We ran r2SCAN on Sc2CoNi (P4/mmm) and found that its permittivity at 633 nm (ε1) is 2.0 and its permittivity at 633 nm (ε2) is 11.

When bismuthinite (Bi2S3) (Pnma) is calculated with r2SCAN+D4, the isotropic shear modulus is 17.4 GPa, the isotropic Young's modulus is 44.6 GPa, the isotropic Poisson's ratio is 0.280, the elastic constant C11 is 39.2 GPa, the elastic constant C12 is 20.7 GPa and the elastic constant C13 is 17.2 GPa. Measurements on Bi2S3 (Pnma) find a Young's modulus of 41.5 GPa.

We ran r2SCAN+rVV10 on the (211) surface plane of anti-Th3P4-type Bi₃La₄ (La-terminated, with La and Bi beneath) and found that its work function is 2.50 eV.

We ran r2SCAN+U on manganese fluoride (MnF₃) (C2/c, no. 15) (remark: without LO-TO splitting) and found that its highest zone-center phonon is 588 cm-1.

When MgPd₃ intermetallic (I4/mmm, no. 139) is calculated with r2SCAN, the interband ε2 (0.5 eV) is 65, the interband ε2 (0.75 eV) is 50, the interband ε2 (1 eV) is 36, the interband ε2 (1.25 eV) is 27, the interband ε2 (1.5 eV) is 21 and the interband ε2 (2 eV) is 23.

We ran r2SCAN+rVV10 on the (110) surface of Ba2AuBi (Fm-3m) and found that its surface energy is 0.60 J/m2.

When Eu₂In intermetallic (Pnma, no. 62) is calculated with r2SCAN, the states at the Fermi level per eV per atom of its element (Eu 5d) is 0.80, the states at the Fermi level per eV per atom of its element (Eu 4f) is 0.65, the states at the Fermi level per eV per atom of its element (In 5s) is 0.029 and the states at the Fermi level per eV per atom of its element (In 5p) is 1.19.

When Y2MgRh4Ga3 (P-4m2) is calculated with r2SCAN, the bulk modulus is 123 GPa.

We ran r2SCAN+rVV10 on the t-ZrO₂ (001)/hexagonal MoN (101̄0) interface (remark: an idealized interface; this method failed its lab check) and found that its inverse interface capacitance with frozen ions is -1.0 m²/F and its added equivalent oxide thickness with frozen ions is -0.3 Å.

We ran PBEsol + SOC on Cu3Au-type Ir₃V and found that its resistivity at 300 K is 13.0 μΩ cm.

We ran r2SCAN+rVV10 on CuAs₄S₃Cl (Pbcm, no. 57) and found that its electron mass (along a) is 0.54 m_e, its electron mass (along c) is 0.89 m_e and its electron mass (along b) is 1.8 m_e.

When BaSrPdGa (R3m) is calculated with r2SCAN+rVV10, the field gradient Vzz (Ba) is -4.20 ×10²¹ V/m², the field gradient's asymmetry (Ba) is 0.00, the quadrupole coupling size (Ba) is 23.9 MHz, the highest NQR line (Ba) is 12.0 MHz, the field gradient Vzz (Sr) is 1.02 ×10²¹ V/m² and the field gradient's asymmetry (Sr) is 0.00.

We ran r2SCAN on Ga₂Fe₃Mn₆Ti₆Si (P3̄m1, no. 164) and found that its density is 6.33 g/cm³, its cohesive energy is 4.28 eV/atom and its states at Fermi level is 0.67 per eV per atom.

When a Eu substitutional on Pt in 1T-PtS₂ is calculated with r2SCAN+rVV10 with HSE06 band edges, the transition level above valence band (0/-1) is 0.54 eV and the transition level below conduction band (0/-1) is 0.68 eV.

We ran r2SCAN on thallium chromium zirconium sulfide (Tl₂CrZr₂S₆) (C2/m, no. 12) and found that its magnetic moment is 0.00 μB/atom.

When Ca₈Mg₂Pd intermetallic (C2/m, no. 12) is calculated with r2SCAN, the elastic constant (C46) is 3.2 GPa.

We ran r2SCAN+U on MnSnO3 (Pnma) and found that its mean field temperature is 38 K, its Curie Weiss temperature is -61 K, its magnon bandwidth is 4.4 meV and its fastest magnon speed is 1.6 km/s. Experimentally, MnSnO3 (corundum, R-3c) has a Curie-Weiss temperature of -190 K (powder, high-pressure phase, fit above 50 K).

When a Mg substitutional on Li in β-Li₃PO₄ (Pmn2₁, no. 31) (site 2a at 0 0.16 0, in the growth that favours it most) is calculated with r2SCAN with HSE06 band edges, the formation energy with Fermi level at valence band top (charge +1) is -3.62 eV, the formation energy with Fermi level at valence band top (charge 0) is 3.37 eV and the formation energy with Fermi level at valence band top (charge -1) is 11.34 eV.

We ran r2SCAN on calcium copper oxide (Ca₃Cu₂O₅) (Immm, no. 71) and found that its mean Bader basin volume (Ca) is 11.3 Å³, its mean Bader basin volume (Cu) is 11.1 Å³ and its mean Bader basin volume (O) is 12.9 Å³.

When Y3Au7Ge4 (C2/m) is calculated with r2SCAN, the unscreened plasma energy of free electrons is 3.47 eV, the least unscreened plasma energy over polarisations is 2.92 eV, the lowest plasmon is 13.07 eV, the sunlight absorbed by an opaque piece is 43 %, the daylight through a 10 nm film is 21 % and the width of hyperbolic range is 0.00 eV.

We ran PET-MAD-S 1.6 (machine-learned potential) on Sn2Cd2SeTe3 (C2/m) and found that its lowest optical phonon at the zone centre (negative if imaginary) is -38.09 cm⁻¹.

When Ga diffusion via vacancies in yttrium gallium telluride (Y₇Ga₂Te₂) (Imm2, no. 44) (path: the easiest) is calculated with r2SCAN on a learned potential's paths, the migration barrier is 2.96 eV.

We ran HSE06 on PbGe₃Br₈ (R3̄m, no. 166) and found that its computed band gap is 2.96 eV.

When MgSiPAs (I212121) is calculated with LDA+SOC (remark: doubtful: it includes the strain energy of another functional's geometry), the formation energy is -0.36 eV/atom.

We ran G0W0+BSE on C₂INO (P1̄, no. 2) and found that its binding energy of the lowest direct exciton is 1.888 eV, its energy of the lowest bright exciton is 3.618 eV and its refractive index at 589 nm with excitons is 1.801.

When Li on Ca's site in scheelite-type CaMoO4 (I41/a) (in the growth that favours it most) is calculated with r2SCAN with HSE06 band edges, the formation energy with Fermi level in mid gap is 0.84 eV.

When calcium palladium phosphide (CaPd₂P) (Pnma, no. 62) is calculated with r2SCAN, the colour CIELAB (L*) is 72, the colour CIELAB (a*) is 4, the colour CIELAB (b*) is 1 and the colour CIELAB (C*) is 4.

We ran r2SCAN+U on lanthanum nickel oxide (La₃Ni₂O₇) (I4/mmm, no. 139) (remark: metallic, and in good metals electrons carry most of the heat) and found that its bulk over shear modulus is 2.09, its longitudinal sound speed is 6.31 km/s, its transverse sound speed is 3.41 km/s, its mean sound speed is 3.81 km/s, its Debye temperature is 488 K and its minimum lattice thermal conductivity is 1.4 W/(m K).

We ran HSE06 on ScHfAl4 (F-43m) and found that its volume is 17.6 Å³/atom.

We ran r2SCAN+rVV10 on calcium tin selenide (Ca₅SnSe₆) (C2/m, no. 12) and found that its mean phonon frequency (Ca) is 174 cm-1, its mean phonon frequency (Sn) is 85 cm-1 and its mean phonon frequency (Se) is 125 cm-1.

We ran r2SCAN+rVV10 on the (10-1) surface of TiS3 (P21/m) (ending in half a plane of S over Ti, half a plane of S and S) and found that its surface energy is 0.38 J/m2.

When SrMgSi2P4 (I-4) is calculated with r2SCAN, the hole Frohlich coupling is 0.795, the hole polaron binding is 29 meV, the hole polaron mass is 0.85 m_e and the mean longitudinal polar phonon is 35 meV.